Values from experiment

When FeS2 (pyrite, Pa-3, 12 atoms per cell) is measured, the cell volume V is 157.9 Å³, or 13.16 Å³ per atom.
When MgInCu4 (F-43m, 24 atoms per cell, diffraction) is measured, the cell volume V is 351.7 Å³, or 14.66 Å³ per atom.
When ErNiSb (F-43m, Z = 4, polycrystal, powder X-ray diffraction) is measured, the cell volume V is 246.2 Å³, or 20.51 Å³ per atom.
When Na3VS3O12 (R-3, hexagonal axes, Z = 6, 293 K, diffraction) is measured, the cell volume V is 1422 Å³, or 12.47 Å³ per atom.
Researchers measured LaNi5 (P6/mmm, Z = 1, diffraction) and found that its cell volume V is 86.5 Å³, or 14.42 Å³ per atom.
When Bi4Se3 (R-3m, hexagonal axes, 21 atoms per cell, single crystal) is measured, the cell volume V is 630 Å³, or 30.00 Å³ per atom.
When ErMnO3 (P63cm, Z = 6, 293 K, diffraction) is measured, the cell volume V is 369.5 Å³, or 12.32 Å³ per atom.
When FeNiPO5 (Pnma, 32 atoms per cell, diffraction) is measured, the cell volume V is 343.9 Å³, or 10.75 Å³ per atom.
Researchers measured Cr2N (hexagonal, P-31m, 9 atoms per cell) and found that its cell volume V is 89.04 Å³, or 9.89 Å³ per atom.
Researchers measured AuSb2 (cP12, Pa-3, 12 atoms per cell) and found that its cell volume V is 295.4 Å³, or 24.62 Å³ per atom.
When ZrCu4Ag (F-43m, 24 atoms per cell, polycrystal, X-ray powder diffraction) is measured, the cell volume V is 337.1 Å³, or 14.05 Å³ per atom.
Researchers measured K3Cs6Sb(GaSb3) (hexagonal, P63/mmc, Z = 2) and found that its cell volume V is 1199 Å³, or 42.82 Å³ per atom.
When CdCO3 (R-3c, hexagonal axes, 30 atoms per cell, powder XRD) is measured, the cell volume V is 341.6 Å³, or 11.39 Å³ per atom.
Researchers measured Cs5Hg19 (I4/m, Z = 2, diffraction) and found that its cell volume V is 1507 Å³, or 31.39 Å³ per atom.
When H6C6BrNO (P21/c, Z = 4, 294 K, diffraction) is measured, the cell volume V is 657.7 Å³, or 10.96 Å³ per atom.
When K2Sn2Hg3S8 (Aea2, 60 atoms per cell, 293 K, diffraction) is measured, the cell volume V is 1632 Å³, or 27.20 Å³ per atom.